Computed values

compound	symmetry	observed	theory	result
CaGe3Cl8	Cm	-	DFT-HSE06	computed direct band gap 3.03 eV; computed band gap in the presence of spin-orbit coupling 2.97 eV
GaAsO4	I4_1md	-	DFT-r2SCAN	computed direct band gap 1.17 eV
Cu2Ga3Al3TeS9	P1	-	DFT-HSE06	computed direct band gap 2.67 eV; computed band gap in the presence of spin-orbit coupling 2.66 eV
kermesite (Sb2OS2)	-	-	r2SCAN+rVV10	computed direct band gap 1.50 eV; computed band gap in the presence of spin-orbit coupling 1.45 eV
CsAsH2	Pmmn	-	DFT-HSE06	computed direct band gap 2.55 eV; computed band gap in the presence of spin-orbit coupling 2.53 eV
antifluorite Na2S	-	-	DFT-HSE06	computed direct band gap 3.57 eV
CaGe(PO4)2	C2/c	-	DFT-HSE06	computed direct band gap 6.67 eV
CoTa2O6	P321	CoTa2O6 (P42/mnm): optical gap 3.22 eV (taking the gap as direct, at an unstated temperature, by diffuse reflectance, on a powder); CoTa2O6 (trirutile, P42/mnm): band gap 3.22 eV (powder, UV-Vis diffuse reflectance)	r2SCAN+U	computed direct band gap 3.21 eV; computed band gap in the presence of spin-orbit coupling 3.08 eV
Heusler Ru2TiSn	Fm-3m	-	HSEsol	computed direct band gap 0.70 eV
CoBe4Al	F-43m	-	DFT-r2SCAN	computed direct band gap 0.76 eV
MnO	P6_3/mmc	-	r2SCAN+U	computed direct band gap 2.20 eV
Sr3PbO4	I-43m	-	DFT-HSE06	computed direct band gap 2.76 eV; computed band gap in the presence of spin-orbit coupling 1.89 eV